First-principles data

Hf2 N2 S1 [#164], T = 300 K
functional: r2SCAN
κ_L ∥ a (within one 100 nm grain): 11 W/m-K
intragranular κ_lat along the b axis (grain size 100 nm): 11 W/m-K
κ_L ∥ c (within one 100 nm grain): 4.1 W/m-K

CsCl-type ScRu
functional: r2SCAN
ΔH_f: -0.56 eV per atom
experiment: formation enthalpy -89 kJ/mol, or -0.461 eV per atom (by direct synthesis calorimetry)

Al1 Cu4 [#11], (010) slab, d_slab = 8.3 Å
functional: LDA
electronic density of states near the Fermi level (within about 0.2 eV): 0.340 states/eV per atom

Na2 O6 Re1 Sc1 [#148]
functional: r2SCAN
hull distance: 35 meV atom⁻¹
cohesive energy: 5.48 eV per atom
crystallographic density D_x: 5.29 g/cc
formation energy with SOC: -2.394 eV per atom

Mg1 Sm1 Tl1 [#189]
functional: r2SCAN
EFG V_zz (Mg): -0.35 ×10²¹ V/m²
(V_xx − V_yy)/V_zz at the Mg site: 0.50
absolute value of the nuclear quadrupole coupling constant of magnesium: 1.70 MHz
highest Mg NQR frequency: 0.489 MHz

TlScSnF6 [P3]
functional: r2SCAN
m_e* (∥ ab): 1.2 m_0
electron effective mass along c: 1.1 m_0

Bi1 Na1 Se2 [#166]
functional: r²SCAN+rVV10
average volume per atom: 26.4 Å3/atom

Ce2Ni3Ru3B4 [P6/mmm]
functional: r2SCAN
ΔH_f: -0.46 eV per atom

Cl8 Ir1 K3 Sn1 [#31]
functional: r²SCAN+rVV10
⟨q_Bader⟩(K): 0.87 e
⟨q_Bader⟩(Sn): 1.61 e
⟨q_Bader⟩(Ir): 0.70 e
⟨q_Bader⟩(Cl): -0.62 e

Ac1 Ce1 S4 Tl2 [#10]
functional: r²SCAN+rVV10
magnetic polarization J: 0.049 T

Al1 Mg2 N4 Sb1 [#82], temperature: 300, mass of: Al, mass: 69.7
functional: Boltzmann equation in r²SCAN, with Al's mass set to 69.7
coherence fraction κ_C/(κ_P + κ_C) at 300 K from r2SCAN BTE calculations with one element's mass modified: 0.16 %
Γ_4ph/Γ_total of heat-carrying phonons at 300 K (r2SCAN, BTE, mass of one element changed): 1.8 %
phonon MFP at 50% κ_L accumulation at 300 K from the r2SCAN BTE with the atomic mass of one element modified: 255.6 nm
a-axis lattice thermal conductivity κ_lat at 300 K with mass substitution on one element (r2SCAN, phonon BTE): 53.26 W/m-K
κ_L along b at 300 K (r2SCAN, phonon BTE, modified mass for one element): 53.26 W/m-K
r²SCAN Boltzmann transport lattice thermal conductivity κ_lat along c at 300 K with an artificial mass for one element: 56.79 W/m-K

Ca1 Ga1 Y1 Zn1 [#216]
functional: r2SCAN
closest Ca–Ga contact distance: 3.11 Å
closest Y–Zn contact distance: 3.11 Å